First-principles data

We ran DFT (LDA) on 2H-carborundum (+2.4% [0001] uniaxial strain) and found that its average volume per atom is 10.3 Å^3/atom. In the lab, unstrained SiC (P63mc) shows a volume of 10.34 Å³/atom (diffraction).